Zn5GaAl2 in Pbam; r²SCAN; permittivity at 633 nm (ε1): -24; permittivity at 633 nm (ε2): 21
Fe2Ni3 in C2/m; r2SCAN, at 300 K with vibrations; volume at 300 K with vibrations by r2SCAN: 11.22 Å³ per atom
Ti₃Ru in Cmcm, no. 63; PET-MAD-S 1.6 (machine-learned potential); bulk modulus: 142 GPa
MnCo2Ge in Fm-3m, -2% biaxial strain in the (111) plane; HISS; calculated band gap: 0.00 eV; vs observed: unstrained MnCo2Ge (L21 Heusler, Fm-3m): band gap 0 eV (metallic, no gap)
Pd₃Cu₂In in Cmmm, no. 65; r²SCAN; states at the Fermi level per eV per atom of its element (Pd 4d): 0.17; states at the Fermi level per eV per atom of its element (Cu 3d): 0.12; states at the Fermi level per eV per atom of its element (In 5s): 0.054; states at the Fermi level per eV per atom of its element (In 5p): 0.35
4M-yttrium fluoroselenide(101̄) surface, terminated by Se (out of YSe), with F beneath, from the bulk band edges; HSE06; surface ionization energy: 6.25 eV
Ti₂Ni₂Al in P4₂/mnm, no. 136; r²SCAN; field gradient Vzz (Ni): 3.84 ×10²¹ V/m²; field gradient's asymmetry (Ni): 0.36; quadrupole coupling size (Ni): 15.0 MHz; highest NQR line (Ni): 7.68 MHz; field gradient Vzz (Al): 2.06 ×10²¹ V/m²; field gradient's asymmetry (Al): 0.00
γ-Zn3(PO4)2 in P21/c, holes; r2SCAN+SOC; Seebeck coefficient at 300 K (doping 1e+18 per cm³): 642 μV/K; Seebeck coefficient at 300 K (doping 1e+19 per cm³): 444 μV/K; Seebeck coefficient at 300 K (doping 1e+20 per cm³): 252 μV/K; Seebeck coefficient at 300 K (doping 1e+21 per cm³): 96 μV/K
Sr₂Pd₂ZnGa in Ibam, no. 72; r²SCAN; states at the Fermi level: 0.54 per eV per atom
MgSc₂S₃ in P3̄m1, no. 164; r²SCAN; phonon-limited resistivity at 300 K along the best direction in r2SCAN, with any correction for spin-orbit coupling: 48.75 μΩ cm
ThCo₉Si₂ in I4₁/amd, no. 141; r²SCAN; resistivity times mean free path along worst axis: 27.5 ×10⁻¹⁶ Ω m²; spin polarisation of current: 80 %
Na₃Bi₂Cl₉ in P321, no. 150; HSE06; calculated band gap: 4.18 eV